AM05 predicts that cubic boron monophosphide (+3% shear strain between [110] and [001]) has a calculated band gap of 1.0 eV. Experiment gives unstrained BP (zinc blende, F-43m) a band gap of 2.0 eV.
DFT (r2SCAN) predicts that CaCrO4 [I41/amd] has an electronic permittivity of 3.41, an ionic permittivity of 4.60, a refractive index of 1.85, a birefringence of 0.104, a reflectance below the gap of 0.089 and an electronic polarisability of 8.70 Å³ per formula unit.
RPBE predicts that sulvanite copper niobium sulfide has a lattice constant a of 5.639 Å. In experiments on it, a = 5.5 Å (X-ray diffraction).
r²SCAN+rVV10 predicts that cerium tritelluride [Cmcm] has a magnetisation of 0.075 T.
DFT (r2SCAN) predicts that SrCa3Pt [Cmmm] has a colour CIELAB (L*) of 83, a colour CIELAB (a*) of -4, a colour CIELAB (b*) of 17 and a colour CIELAB (C*) of 18.
DFT (r2SCAN) gives Pt5Au3Al [C2/m] an energy of formation of -0.3 eV/atom.
DFT (r2SCAN) predicts that CaAl₄As₄Se [R3m] has a volume of 25 Å³/atom.
DFT (r2SCAN) gives CrTe [Fm-3m] a largest atomic moment of 3.86 μB, a magnetisation of 0.99 T, a size of the spin polarisation at Fermi level of 100 % and a lead of parallel spins over the best other order of 47 meV per magnetic atom. In the lab, CrTe (NiAs type, P63/mmc) shows an ordered moment of 2.45 μB (for Cr). In the lab, CrTe (rock salt, Fm-3m) shows a saturation magnetisation of 0.0151 T (along [111], 300 K, approximate, 50 nm film on MgO(111), SQUID magnetometry).
DFT (r2SCAN) predicts that VNiZn₂ [P4mm] has a mean Bader charge (V) of 0.77 e, a mean Bader charge (Ni) of -0.57 e and a mean Bader charge (Zn) of -0.10 e.
DFT (r2SCAN) predicts that a Co substitutional on Fe (Co(Fe)) (site 2 of 2) in MnFe₃Al₄ [P4/mmm] (1 in 12) (remark: doubtful: the cells may be in different spin or electronic states, so their differences needn't come from the stated change) has a substitution energy of -1.0 eV.
r²SCAN+rVV10 gives Ge3TeSe2 [P3m1] a bulk modulus of 40 GPa.
hybrid DFT (HSE06) gives a vacancy on the O sublattice (V(O)) in C-type lutetium disilicate (site 2c at 0 0 0.5) (remark: further charges may be stable) a transition level above valence band (+2/0) of 4.02 eV and a transition level below conduction band (+2/0) of 2.51 eV.
r²SCAN + spin-orbit coupling predicts that electron transport in hexagonal trisodium bismuthide [P6₃/mmc] (remark: The undoped crystal's own electrons and holes change the coefficient by 10 μV/K or more up to 10¹⁸ per cm³ at 300 K, up to 10¹⁹ at 600 K and up to 10¹⁹ at 900 K, and the second set's often at heavier doping and lower temperature too. Those values hang on the gap, and on giving electrons and holes the same relaxation time. r2SCAN can close a real gap) has a highest power factor over relaxation time (600 K) of 2.3 ×10¹⁰ W/(m K² s) and a highest power factor over relaxation time (900 K) of 4.6 ×10¹⁰ W/(m K² s).
DFT (r2SCAN) gives Ba₃Sn₄Ge₂ [C2/m] a states at the Fermi level of 0.030 per eV per atom.
DFT (r2SCAN) predicts that MgCdSi₂As₄ [I4̄] (-2.4% uniaxial strain along [110]) has an energy relative to the unstrained cell of 3.667 meV/atom and a uniaxial stress, positive in tension of -2.088 GPa.
DFT (r2SCAN) gives Zr3NbPd2 [P4/mmm] a colour CIELAB (L*) of 82, a colour CIELAB (a*) of 0.00, a colour CIELAB (b*) of 8 and a colour CIELAB (C*) of 8.
DFT (r2SCAN) gives Ca₆SSe₃Te₂ [C2/m] (remark: doubtful) a mean electron mass of 0.39 m_e.
r²SCAN+U gives Sr₂MnF₆ [P4₂/mnm] a Curie Weiss temperature of 0.13 K.
DFT (r2SCAN) predicts that LaCu₃Rh₄O₁₂ [Im3̄] has an energy of formation of -1.3 eV/atom.
PBEsol+DMFT predicts that Nb₄Rh [R3̄m] has a largest lasting moment of a d shell in the paramagnet of 0.090 μB, a largest instantaneous moment of a d shell of 1.742 μB and a mass enhancement of the quasiparticles of 1.123.
DFT (r2SCAN) gives In₃Ga₈Sn [R3m] an absorption of a small sphere in water (400 to 700 nm) of 2.5 μm²/μm³ and an absorption of a small sphere in water (700 to 1350 nm) of 0.64 μm²/μm³.
r²SCAN+rVV10 gives C₁₀H₁₈N₈O₁₄U [P1̄] a hole mass (along [111]) of 9.6 m_e.
DFT (r2SCAN) gives a neutral Mg-on-Ge antisite in MgAl2GeN4 [Pm] (32-atom cell, from the pure elements) a defect formation energy of 2.2 eV.
r²SCAN+rVV10 predicts that Nb₂MoTe₆ [C2/m] has an elastic constant (C44) of 25.8 GPa, an elastic constant (C55) of 27.9 GPa, an elastic constant (C66) of 21.1 GPa, an elastic constant (C15) of 12.5 GPa, an elastic constant (C25) of 4.1 GPa and an elastic constant (C35) of 22.1 GPa.